TPSSh predicts that HgZn7S6Te2 (space group P3m1) has a calculated minimum vertical band gap of 0.804 eV.
HSE06 hybrid DFT gives BaPdS2 (space group Cmcm) (-3% biaxial strain in the (001) plane) a calculated minimum vertical band gap of 1.723 eV, a strain energy of 17.34 meV atom⁻¹ and a half-trace of the in-plane stress tensor (compression negative) of -3.682 GPa.
evGW0@PBEsol predicts that rhombohedral perovskite BiAlO3 (-1% biaxial strain in the (10-10) plane) has a calculated minimum vertical band gap of 3.949 eV.
HSE06 hybrid DFT predicts that LiTaPtZn (space group F-43m) has a calculated minimum vertical band gap of 1.834 eV, an isotropic shear modulus μ (Hill approximation) of 86.75 GPa, a VRH Young's modulus of 222.9 GPa, a stiffness matrix element C11 of 231.1 GPa, a stiffness matrix element C12 of 143.7 GPa and a stiffness matrix element C44 of 136.9 GPa.
evGW0@r2SCAN gives W3MoO12 (space group I4mm) (+2.4% uniaxial strain along [100], other dimensions held) a calculated minimum vertical band gap of 1.139 eV and a median photon energy of the optical transitions of 5.242 eV.
HSE06 hybrid DFT gives LiYS2 (space group R-3m) a calculated minimum vertical band gap of 3.969 eV.
HSE06 hybrid DFT gives Pb5SnS5Se (space group P3m1) (+2.4% biaxial strain in the (0001) plane) a calculated minimum vertical band gap of 0.725 eV.
BLYP predicts that ScBi3S6(010) surface (space group P21/m) (7.7 Å film) has a calculated minimum vertical band gap of 1.347 eV.
HSE06 hybrid DFT gives Mg2MnN3 (space group P-1) (-2% uniaxial strain along [001]) (remark: doubtful: the k-points may have missed a band edge, or a crossing of bands) a calculated minimum vertical band gap of 2.112 eV.
evGW0@r2SCAN predicts that C2H2N2O (space group Pnma) (at 4 GPa) has a calculated minimum vertical band gap of 7.207 eV.
HSE06 hybrid DFT gives BaSb (space group P-62m) a calculated minimum vertical band gap of 1.184 eV.
HSE06 hybrid DFT gives LuZnAsO (space group P4/nmm) a calculated minimum vertical band gap of 1.776 eV.
DD-r2SCANH predicts that mercurous iodide (HgI) (space group I4/mmm) (-1% biaxial strain in the (001) plane) has a calculated minimum vertical band gap of 2.829 eV.
HSE12 gives InGaS3 (space group Cmc21) (+1% uniaxial strain along [001]) a calculated minimum vertical band gap of 3.197 eV. Measurements on unstrained InGaS3 (P61) find a band gap of 2.73 eV (imaging spectroscopic ellipsometry).
HSEsol+SOC gives Na2PbHgCl6 (space group R3) (+1.5% uniaxial strain along [1-100]) a calculated minimum vertical band gap of 3.538 eV.
HSE06 hybrid DFT predicts that Ag2HgSnSe2Te2 (space group C2) has a calculated minimum vertical band gap of 0.386 eV.
AM05 predicts that Zn5S2SeTe2 (space group Cm) (-2% biaxial strain in the (001) plane) has a calculated minimum vertical band gap of 0.913 eV.
mBJ gives Tc2As3P5 (space group P1) a calculated minimum vertical band gap of 0.774 eV.
optB86b-vdW predicts that carbon diselenide (CSe2) (space group P42/mnm) has a calculated minimum vertical band gap of 2.051 eV.
DSH predicts that aluminum niobate (AlNbO4) (space group P21212) (+1% biaxial strain in the (100) plane, other dimensions held) has a calculated minimum vertical band gap of 4.862 eV.
HISS+SOC predicts that a free-standing 2D crystal of AuTlBr4 (space group C2/m) (2 layers) has a calculated minimum vertical band gap of 2.225 eV.
r2SCAN+D3(BJ) gives Ca2AsPS6 (space group R3) (+1% biaxial strain in the (0001) plane) a calculated minimum vertical band gap of 2.724 eV.
HSE06 hybrid DFT gives Ge (space group P43212) (+3% biaxial strain in the (001) plane) a calculated minimum vertical band gap of 0.513 eV, a strain energy of 19.00 meV atom⁻¹ and a half-trace of the in-plane stress tensor (compression negative) of 4.630 GPa.
r2SCAN meta-GGA predicts that 15R-zinc sulfide (space group R3m) (+0.75% shear strain between [1-100] and [11-20]) has a calculated minimum vertical band gap of 2.757 eV. Measurements on unstrained ZnS (β, F-43m) find a band gap of 3.6 eV (0 K).